r2SCAN meta-GGA run on calcite-type indium(III) borate (InBO3) (No. 167) finished: average linear thermal expansion coefficient at 300 K = 4.536 ppm/°C, Grüneisen parameter at 300 K = 0.906, heat capacity Cp at 300 K = 79.70 J/(mol K), third-law entropy at 298.15 K = 75.95 J/(mol K)
r2SCAN meta-GGA run on AlIrF6 (R-3) finished: average linear thermal expansion coefficient at 300 K = 12.73 ppm/°C, Grüneisen parameter at 300 K = 0.713, heat capacity Cp at 300 K = 154.40 J/(mol K), third-law entropy at 298.15 K = 150.96 J/(mol K)
PET-OMAD-S (machine-learned potential) run on CoAl2 intermetallic (No. 225) finished: average linear thermal expansion coefficient at 300 K = 2.477 ppm/°C, Grüneisen parameter at 300 K = 0.336, heat capacity Cp at 300 K = 66.72 J/(mol K), third-law entropy at 298.15 K = 73.47 J/(mol K)
r2SCAN meta-GGA run on scandium aluminum boride ScAl3B8 (No. 191) finished: average linear thermal expansion coefficient at 300 K = 9.058 ppm/°C, Grüneisen parameter at 300 K = 1.768, heat capacity Cp at 300 K = 192.5 J/(mol K), third-law entropy at 298.15 K = 142.3 J/(mol K)
r2SCAN meta-GGA run on tetragonal zircon BiVO4 (I41/amd) finished: average linear thermal expansion coefficient at 300 K = 8.263 ppm/°C, in-plane (⊥ c) coefficient of linear thermal expansion at 300 K = 5.663 ppm/°C, linear thermal expansion coefficient parallel to the c axis at 300 K = 13.46 ppm/°C, Grüneisen parameter at 300 K = 1.356, heat capacity Cp at 300 K = 116.64 J/(mol K), third-law entropy at 298.15 K = 143.10 J/(mol K); vs measured: BiVO4 (monoclinic, C2/c): linear thermal expansion coefficient = 4.664 10⁻⁶/K (ceramic, 298 to 508 K, dilatometry)
PET-OMAD-S (machine-learned potential) run on rock-salt tin monoarsenide (SnAs) (No. 225) finished: average linear thermal expansion coefficient at 300 K = 18.85 ppm/°C, Grüneisen parameter at 300 K = 2.252, heat capacity Cp at 300 K = 50.64 J/(mol K), third-law entropy at 298.15 K = 86.56 J/(mol K)
DFT (PBEsol) run on chalcopyrite magnesium silicon diphosphide (MgSiP2) (No. 122) finished: average linear thermal expansion coefficient at 300 K = 1.674 ppm/°C, Grüneisen parameter at 300 K = 0.222, heat capacity Cp at 300 K = 83.44 J/(mol K), third-law entropy at 298.15 K = 92.04 J/(mol K)
r2SCAN meta-GGA run on GaB3P4 (No. 8) finished: average linear thermal expansion coefficient at 300 K = 3.509 ppm/°C, Grüneisen parameter at 300 K = 0.697, heat capacity Cp at 300 K = 136.88 J/(mol K), third-law entropy at 298.15 K = 111.84 J/(mol K)
PET-OMAD-S (machine-learned potential) run on B1 yttrium monoantimonide (YSb) finished: average linear thermal expansion coefficient at 300 K = 9.617 ppm/°C, Grüneisen parameter at 300 K = 1.354, heat capacity Cp at 300 K = 48.88 J/(mol K), third-law entropy at 298.15 K = 79.64 J/(mol K)
PET-OMAD-S (machine-learned potential) run on zinc-blende MgSe (F-43m), at 0.5 GPa finished: average linear thermal expansion coefficient at 300 K = 6.652 ppm/°C, Grüneisen parameter at 300 K = 0.634, heat capacity Cp at 300 K = 46.24 J/(mol K), third-law entropy at 298.15 K = 69.30 J/(mol K); vs measured: MgSe (rock salt, Fm-3m) at ambient pressure: heat capacity = 47.98 J/(mol K) (298 K), standard entropy = 62.76 J/(mol K) (298 K)
DFT (PBEsol) run on strontium gold arsenide SrAuAs (No. 194) finished: average linear thermal expansion coefficient at 300 K = 14.84 ppm/°C, in-plane (⊥ c) coefficient of linear thermal expansion at 300 K = 12.06 ppm/°C, linear thermal expansion coefficient parallel to the c axis at 300 K = 20.39 ppm/°C, Grüneisen parameter at 300 K = 1.561, heat capacity Cp at 300 K = 74.34 J/(mol K), third-law entropy at 298.15 K = 132.90 J/(mol K)
PET-OMAD-S (machine-learned potential) run on NiPd3In4 intermetallic (No. 229) finished: average linear thermal expansion coefficient at 300 K = 18.20 ppm/°C, Grüneisen parameter at 300 K = 2.906, heat capacity Cp at 300 K = 203.44 J/(mol K), third-law entropy at 298.15 K = 341.20 J/(mol K)
PET-OMAD-S (machine-learned potential) run on L12 LaPb3 (No. 221) finished: average linear thermal expansion coefficient at 300 K = 25.49 ppm/°C, Grüneisen parameter at 300 K = 2.444, heat capacity Cp at 300 K = 104.56 J/(mol K), third-law entropy at 298.15 K = 230.80 J/(mol K); vs measured: linear thermal expansion coefficient = 17.7 10⁻⁶/K (298 K, thermal expansion measured between 77 and 900 K)
r2SCAN meta-GGA run on B2 ruthenium monoaluminide (RuAl) (No. 221) finished: average linear thermal expansion coefficient at 300 K = 7.682 ppm/°C, Grüneisen parameter at 300 K = 1.814, heat capacity Cp at 300 K = 45.80 J/(mol K), third-law entropy at 298.15 K = 50.20 J/(mol K)
DFT (PBEsol) run on CuTlSe2 (I-42d) finished: average linear thermal expansion coefficient at 300 K = 7.073 ppm/°C, Grüneisen parameter at 300 K = 0.764, heat capacity Cp at 300 K = 96.72 J/(mol K), third-law entropy at 298.15 K = 171.48 J/(mol K); vs measured: standard entropy = 176.1 J/(mol K) (298 K, EMF with Cu4RbCl3I2 solid electrolyte)
DFT (PBEsol) run on chalcopyrite magnesium germanium diarsenide (MgGeAs2) finished: average linear thermal expansion coefficient at 300 K = 3.590 ppm/°C, Grüneisen parameter at 300 K = 0.392, heat capacity Cp at 300 K = 92.40 J/(mol K), third-law entropy at 298.15 K = 133.36 J/(mol K)
DFT (PBEsol) run on α-cristobalite germanium(IV) oxide (GeO2) finished: average linear thermal expansion coefficient at 300 K = 15.07 ppm/°C, Grüneisen parameter at 300 K = 0.414, heat capacity Cp at 300 K = 53.76 J/(mol K), third-law entropy at 298.15 K = 60.72 J/(mol K); vs measured: GeO2 (amorphous): linear thermal expansion coefficient = 7.7 10⁻⁶/K (mean coefficient); GeO2 (phase not stated): heat capacity = 52.1 J/(mol K) (298 K), standard entropy = 39.7 J/(mol K) (298 K); GeO2 (rutile, P42/mnm): Grüneisen parameter = 1.166 (293 K, thermal, from Hill average bulk modulus, ultrasonic pulse)
PET-OMAD-S (machine-learned potential) run on NiRh3Si8 (Pm-3m) finished: average linear thermal expansion coefficient at 300 K = 9.655 ppm/°C, Grüneisen parameter at 300 K = 1.862, heat capacity Cp at 300 K = 264.5 J/(mol K), third-law entropy at 298.15 K = 279.7 J/(mol K)
DFT-LDA run on strontium lead sulfide SrPb3S4 (No. 221) finished: average linear thermal expansion coefficient at 300 K = 17.09 ppm/°C, Grüneisen parameter at 300 K = 2.084, heat capacity Cp at 300 K = 197.92 J/(mol K), third-law entropy at 298.15 K = 331.20 J/(mol K)
DFT (PBEsol) run on cobalt aluminum silicide Co4Al5Si3 (No. 215) finished: average linear thermal expansion coefficient at 300 K = 9.182 ppm/°C, Grüneisen parameter at 300 K = 1.512, heat capacity Cp at 300 K = 272.2 J/(mol K), third-law entropy at 298.15 K = 292.8 J/(mol K)
r2SCAN meta-GGA run on MnFe3 (Pm-3m) (remark: doubtful) finished: average linear thermal expansion coefficient at 300 K = 9.407 ppm/°C, Grüneisen parameter at 300 K = 2.252, heat capacity Cp at 300 K = 97.64 J/(mol K), third-law entropy at 298.15 K = 109.40 J/(mol K)
r2SCAN meta-GGA run on zircon-type yttrium vanadate (YVO4) finished: average linear thermal expansion coefficient at 300 K = 3.812 ppm/°C, Grüneisen parameter at 300 K = 0.690, heat capacity Cp at 300 K = 110.76 J/(mol K), third-law entropy at 298.15 K = 113.04 J/(mol K); vs measured: linear thermal expansion coefficient = 7.3 10⁻⁶/K, heat capacity = 104 J/(mol K) (single crystal, 300 K)
DFT (PBEsol) run on rock-salt NaBr (Fm-3m) finished: average linear thermal expansion coefficient at 300 K = 39.80 ppm/°C, Grüneisen parameter at 300 K = 1.673, heat capacity Cp at 300 K = 51.48 J/(mol K), third-law entropy at 298.15 K = 86.32 J/(mol K); vs measured: linear thermal expansion coefficient = 43 10⁻⁶/K (NaCl type), Grüneisen parameter = 1.72, heat capacity = 51.38 J/(mol K) (298 K), standard entropy = 86.82 J/(mol K) (single crystal, 298.15 K, low-temperature calorimetry)
r2SCAN meta-GGA run on Ca3InPd4 intermetallic (No. 229) finished: average linear thermal expansion coefficient at 300 K = 20.90 ppm/°C, Grüneisen parameter at 300 K = 2.361, heat capacity Cp at 300 K = 203.52 J/(mol K), third-law entropy at 298.15 K = 339.84 J/(mol K)
DFT (PBEsol) run on tin lead telluride Sn3PbTe4 (No. 221) finished: average linear thermal expansion coefficient at 300 K = 19.53 ppm/°C, Grüneisen parameter at 300 K = 2.197, heat capacity Cp at 300 K = 204.64 J/(mol K), third-law entropy at 298.15 K = 412.08 J/(mol K)
PET-OMAD-S (machine-learned potential) run on calcium magnesium cadmium antimonide Ca2MgCd3Sb4 (No. 8) finished: average linear thermal expansion coefficient at 300 K = 17.20 ppm/°C, Grüneisen parameter at 300 K = 1.517, heat capacity Cp at 300 K = 247.5 J/(mol K), third-law entropy at 298.15 K = 433.8 J/(mol K)
r2SCAN meta-GGA run on calcium platinum oxide CaPtO3 (No. 63) finished: average linear thermal expansion coefficient at 300 K = 7.043 ppm/°C, Grüneisen parameter at 300 K = 1.311, heat capacity Cp at 300 K = 95.00 J/(mol K), third-law entropy at 298.15 K = 89.05 J/(mol K); vs measured: Grüneisen parameter = 1.16 (291 K, expansion and compression by neutron powder diffraction)
r2SCAN meta-GGA run on β-YPS (Y2Si2O7) finished: average linear thermal expansion coefficient at 300 K = 1.267 ppm/°C, Grüneisen parameter at 300 K = 0.255, heat capacity Cp at 300 K = 187.7 J/(mol K), third-law entropy at 298.15 K = 181.5 J/(mol K); vs measured: linear thermal expansion coefficient = 3.88 10⁻⁶/K (β, ceramic, 298 to 1373 K)
PET-OMAD-S (machine-learned potential) run on Y4CuIr3 intermetallic (No. 229) finished: average linear thermal expansion coefficient at 300 K = 10.26 ppm/°C, Grüneisen parameter at 300 K = 1.760, heat capacity Cp at 300 K = 196.32 J/(mol K), third-law entropy at 298.15 K = 323.28 J/(mol K)
DFT (PBEsol) run on scheelite-type LuVO4 (I41/a) finished: average linear thermal expansion coefficient at 300 K = 6.295 ppm/°C, Grüneisen parameter at 300 K = 1.106, heat capacity Cp at 300 K = 112.38 J/(mol K), third-law entropy at 298.15 K = 115.26 J/(mol K); vs measured: LuVO4 (zircon, I41/amd): linear thermal expansion coefficient = 6.34 10⁻⁶/K (298 to 1273 K, average over axes, high-temperature XRD)
PET-OMAD-S (machine-learned potential) run on yttrium aluminum nitride Y3AlN (No. 221) finished: average linear thermal expansion coefficient at 300 K = 8.933 ppm/°C, Grüneisen parameter at 300 K = 1.338, heat capacity Cp at 300 K = 113.90 J/(mol K), third-law entropy at 298.15 K = 147.05 J/(mol K)
PET-OMAD-S (machine-learned potential) run on half-Heusler ScNiSb finished: average linear thermal expansion coefficient at 300 K = 10.77 ppm/°C, Grüneisen parameter at 300 K = 1.639, heat capacity Cp at 300 K = 71.07 J/(mol K), third-law entropy at 298.15 K = 92.34 J/(mol K)